1. CdI2-type silicon disulfide, -1.5% (0001) biaxial strain: rVV10 volume 18.2 Å³ per atom [observed: unstrained SiS2 (I-42d): volume 21.34 Å³/atom (diffraction)]
2. Ti3Fe4Zn (P4/mmm): r²SCAN plasma frequency 4.24 eV, rms Fermi velocity 4.42 ×10⁵ m/s, resistivity times mean free path 13.8 ×10⁻¹⁶ Ω m², lowest plasma frequency 4.23 eV, highest plasma frequency 4.26 eV, resistivity times mean free path along best axis 13.6 ×10⁻¹⁶ Ω m²
3. InSe3 (P1): HSE06 + spin-orbit coupling undoped Seebeck coefficient (900 K) -550 μV/K
4. wolframite-type MgWO4 (P2/c), interstitial H: r²SCAN with HSE06 band edges (remark: further charges may be stable) emission width at 300 K (hole capture at charge 0) 0.68 eV